AgGeSeS<sub>2</sub> (space group C2/m, no. 12) / r²SCAN+rVV10 / bulk modulus K 26 GPa
epsilon-Cu3Sn (space group Pmmn), dilute Bi solute / r2SCAN (remark: it replaces Sn; with a chemical potential of 0.0 eV for the replaced atom) / solution energy E<sub>sol</sub> (elemental solute reference) 0.89 eV
cobalt(II) antimonate (space group P321, no. 150) / HSE06 / theoretical smallest direct band-gap energy E<sub>g</sub>,dir 1.08 eV / theoretical band gap in the presence of spin-orbit coupling 1.00 eV [measured: CoSb2O6 (P42/mnm): optical gap 1.82 eV (powder, UV-visible spectroscopy)]
Sr4N2AtBr (space group R-3m) / r2SCAN / band gap E<sub>g</sub> neglecting spin-orbit coupling (r2SCAN) 2.25 eV
MgAg<sub>2</sub>GeS<sub>4</sub> (space group I-4, no. 82), T/K = 300 / r2SCAN / frequency at which the normalised accumulated lattice thermal conductivity reaches 50% 33 cm⁻¹ / frequency at which the normalised accumulated lattice thermal conductivity reaches 90% 164 cm⁻¹
CdAg<sub>2</sub>GeTe<sub>2</sub>Se<sub>2</sub> (space group C2, no. 5) / r²SCAN+rVV10 and r²SCAN / stiffness coefficient c<sub>46</sub> -1.0 GPa
Sn<sub>3</sub>In<sub>4</sub>AgBa<sub>2</sub> (space group P-4m2, no. 115) / r2SCAN / Fermi-level density of states g(E<sub>F</sub>) in the presence of SOC 0.37 per eV per atom
BaCdIO6 (space group P312) / r2SCAN / net magnetic moment μ 0.11 Bohr magnetons per atom
Ag6Al (space group C2/m) / vdW-DF2 / D(E) averaged from about 0.2 eV below to about 0.2 eV above E<sub>F</sub> 0.272 states/eV per atom
Ga<sub>3</sub>Fe<sub>4</sub>Mg (space group R-3m, no. 166), at p = 8 GPa / PBEsol / lattice constant a 4.030 Å / unit-cell parameter c 19.78 Å / theoretical density 8.183 g/cm^3 / mean nearest-neighbor separation 2.413 Å / mean radius of the first coordination shell around the iron site 2.561 Å
copper cadmium tin sulphide (space group P1, no. 1) / r2SCAN / D(E) averaged from about 0.4 eV below to about 0.4 eV above E<sub>F</sub> 0.252 states/eV per atom / energy relative to the ordered I-42m structure 85.47 meV/atom
ordered Sc<sub>0.25</sub>Ga<sub>0.25</sub>Al<sub>0.5</sub>N (space group P3m1, no. 156), -1% uniaxial strain parallel to [0001] / r2SCAN / theoretical VBM–CBM gap 3.33 eV
fcc Cu (111)/trigonal BaSb<sub>2</sub>O<sub>6</sub> (11-20) contact / r²SCAN+rVV10 with HSE06 band edges (remark: this method failed a lab check: a barrier's change between two metals on one substrate) / electron Schottky barrier 1.37 eV / hole Schottky barrier 3.49 eV
RePd5 (space group Cmmm) / HSE06 / heat of formation 0.06 eV/atom
hexagonal GST147 (space group P-3m1, no. 164) / r²SCAN+rVV10 / highest phonon frequency ω<sub>max</sub> 174 cm⁻¹ / average phonon frequency ⟨ω⟩ 90 cm⁻¹ / θ<sub>D</sub> (from mean phonon frequency) 173 K / width of the largest phonon bandgap 0 cm⁻¹ / zero-point energy 16.8 meV/atom / specific heat at constant volume at 298 K 0.202 J g⁻¹ K⁻¹ [measured: Debye temperature 187.5 K (trigonal layered 147 phase, single crystal, calorimetric, heat capacity)]
NbGa<sub>5</sub>La<sub>3</sub>O<sub>14</sub> (space group C2, no. 5) / r2SCAN / ΔE<sub>hull</sub> 44 meV/atom / atomisation energy per atom 5.89 eV/atom / theoretical density 5.88 g/cm^3